Cs3CoBr5 (I4/mcm)
functional: r2SCAN+U+rVV10
m_e* (DOS): 8.8 m_0
effective density of states at the conduction band edge at room temperature: 6.6e+20 per cm³
energy offset of the next same-spin conduction band: 0.00 eV
energy separation to the opposite-spin conduction band minimum: 1.48 eV
m_h*: 4.2 m_0
density of states effective mass of holes: 7.0 m_0

Fr2Ga2As2O (C2/m)
functional: DFT-HSE06
theoretical E_g^dir: 1.63 eV
bandgap calculated with spin–orbit coupling (SOC): 1.48 eV
theoretical E_g^dir (with SOC): 1.52 eV

6H-ZnS (P63mc), (11-20) surface, ending in ZnS over ZnS, from the bulk band edges
functional: DFT-r2SCAN
surface electron affinity (EA): 3.60 eV
expt.: ZnS (phase not stated): surface electron affinity 3.9 eV (300 K)

Bi2Ir2O7 (Fd-3m), neutral O-site vacancy, 8a site (0.12, 0.12, 0.12), O-rich conditions
functional: DFT-r2SCAN
E_f (unrelaxed): 2.79 eV
ΔM_tot: 0.0 μ_B

BaTi4O9 (Pmmn), Ba vacancy
functional: DFT-HSE06
(4+/3+) charge transition level above the VBM: 0.44 eV
(4+/3+) charge transition level below the CBM: 4.03 eV
(3+/2+) charge transition level above the VBM: 0.82 eV
(3+/2+) charge transition level below the CBM: 3.65 eV

Pd2P (Fm-3m)
functional: PET-OMat-S (machine-learned potential)
lowest zone-center optical phonon frequency (negative if imaginary): 155.4 1/cm

LaBiO2Se (I4mm), in the LaBiO2Te lattice
functional: DFT-PBEsol
lowest zone-center optical phonon frequency (negative if imaginary): 37.56 1/cm

Gd2ReO5 (P4/n), neutral Re-site vacancy, 2c site (0.25, 0.25, 0.54), under Re-rich conditions
functional: DFT-r2SCAN
E_f (unrelaxed): 9.99 eV
ΔM_tot: 1 μ_B

SrLaAgTe2S (Cmcm)
functional: r2SCAN+rVV10
elastic shear modulus: 26.3 GPa
Young's modulus E: 66.4 GPa
transverse contraction ratio: 0.26
theoretical density: 5.88 g cm⁻³
K: 46.6 GPa
universal anisotropy: 0.10

V4NiPd (Cmmm), biaxial ε_∥ = -3%, (001) plane
functional: DFT-PBEsol
remark: without LO-TO splitting
maximum zone-center phonon frequency (no LO-TO splitting): 325 1/cm

K3MoH8 (I-42m)
functional: DFT-r2SCAN
E_hull: 0.0 meV atom⁻¹
atomization energy per atom: 2.50 eV atom⁻¹
theoretical density: 2.24 g cm⁻³

chalcopyrite AgGaTe2
functional: r2SCAN+rVV10
E_hull: 0.0 meV atom⁻¹
atomization energy per atom: 3.10 eV atom⁻¹
theoretical density: 5.96 g cm⁻³
DFT+SOC formation energy: -0.294 eV atom⁻¹
expt.: cohesive energy 2.81 eV per atom (heat of atomization), density 6.05 g/cm³ (chalcopyrite, X-ray), formation enthalpy -119.6 kJ/mol, or -0.3099 eV/atom (298 K, EMF)

Hf3Ni4Sb4 (I-42m), conduction electrons
functional: HSE06 + spin-orbit coupling
S (900 K, doping 1e+18 cm⁻³): -236 μV/K
S (900 K, doping 1e+19 cm⁻³): -468 μV/K
S (900 K, doping 1e+20 cm⁻³): -293 μV/K
S (900 K, doping 1e+21 cm⁻³): -124 μV/K

KNaAgP (P21/m)
functional: r2SCAN + spin-orbit coupling
spin-orbit-induced spin splitting in the valence band: 0.00 meV
valence-band spin-splitting strength α_v: 0.00 eV Å
conduction band spin-splitting energy: 0.00 meV
spin-splitting parameter α of the conduction band: 0.00 eV Å

Ca3AlGaAs4 (C2)
functional: DFT-r2SCAN
⟨ε_∞⟩: 9.065
directionally averaged long-wavelength refractive index: 3.011

ScInTe3 (Cmc21), conduction electrons
functional: r2SCAN + spin-orbit coupling
remark: The undoped crystal's own electrons and holes change the coefficient by 10 μV/K or more up to 10¹⁸ per cm³ at 600 K and up to 10¹⁹ at 900 K, and the second set's often at heavier doping and lower temperature too. Those values hang on the gap, and on giving electrons and holes the same relaxation time. r2SCAN usually makes a gap too narrow. HSE06 gives these bands a gap of 0.86 eV
S (300 K, doping 1e+18 cm⁻³): -553 μV/K
S (300 K, doping 1e+19 cm⁻³): -355 μV/K
S (300 K, doping 1e+20 cm⁻³): -160 μV/K
S (300 K, doping 1e+21 cm⁻³): -35 μV/K

BaSbO3 (R-3), biaxial ε_∥ = -0.75%, (11-20) plane
functional: DFT-HSE06
theoretical band gap E_g: 1.64 eV
expt.: unstrained BaSbO3 (breathing-distorted cubic perovskite, Fm-3m): smallest direct gap 2.54 eV (powder, 300 K, diffuse reflectance spectroscopy)

ThWB4 (Cmmm)
functional: DFT-r2SCAN
reflectivity for light of wavelength 450 nm: 42 %
reflectivity for light of wavelength 550 nm: 44 %
reflectivity for light of wavelength 633 nm: 45 %
reflectivity for light of wavelength 650 nm: 45 %

PbSn2I6 (R-3m)
functional: DFT-HSE06
theoretical E_g^dir: 2.46 eV
bandgap calculated with spin–orbit coupling (SOC): 1.88 eV
theoretical E_g^dir (with SOC): 1.88 eV

a-ZnO-SnO2-SiO2 (molar ratio 53:30:17)
functional: r2SCAN+rVV10
remark: a learned potential made the glass
harmonic vibrational heat capacity per unit mass at 100 K: 0.205 J g⁻¹ K⁻¹
harmonic vibrational heat capacity per unit mass at 150 K: 0.297 J g⁻¹ K⁻¹
harmonic vibrational heat capacity per unit mass at 200 K: 0.369 J g⁻¹ K⁻¹
harmonic vibrational heat capacity per unit mass at 250 K: 0.423 J g⁻¹ K⁻¹
harmonic vibrational heat capacity per unit mass at room temperature: 0.464 J g⁻¹ K⁻¹
harmonic vibrational heat capacity per unit mass at 400 K: 0.518 J g⁻¹ K⁻¹

CoPd2Au6Zn9 (P-31m), double counting: fixed, bands: r2scan, kelvin: 600
functional: r2SCAN+DMFT at 600 K with a fixed double counting
relative DMFT spectral weight of the magnetic ions at the poorer gap edge (taken as 0 for no gap or a gap set by a wide band): 0.00 %

ZnMnO3 (Pnma)
functional: r2SCAN+U shifted to the HSE06 gap
refractive index n (λ → ∞): 2.67
ion-clamped dielectric constant: 7.12
refractive index n (λ = 589 nm): 2.97
Δn(λ → ∞): 0.064
birefringence at 589 nm: 0.125
direct absorption onset at α = 1 μm⁻¹: 2.48 eV

Sr2ZnN2 (I4/mmm), hole transport
functional: r2SCAN + spin-orbit coupling
remark: The undoped crystal's own electrons and holes change the coefficient by 10 μV/K or more up to 10¹⁸ per cm³ at 900 K, and the second set's often at heavier doping and lower temperature too. Those values hang on the gap, and on giving electrons and holes the same relaxation time. r2SCAN usually makes a gap too narrow. HSE06 gives these bands a gap of 1.64 eV
maximum power factor per unit relaxation time (PF/τ) at room temperature: 15 ×10¹⁰ W/(m K² s)
maximum power factor per unit relaxation time (PF/τ) at 600 K: 33 ×10¹⁰ W/(m K² s)
maximum power factor per unit relaxation time (PF/τ) at 900 K: 50 ×10¹⁰ W/(m K² s)

Bi2CoMnO6 (C2/c), at 300 K
functional: r2SCAN+U
force from third-order IFCs as % of that from second-order IFCs at classical thermal displacements: 15
percent 4-phonon contribution to τ⁻¹ of heat-carrying phonons: 11
percentage of κ_lat carried by phonon coherences: 20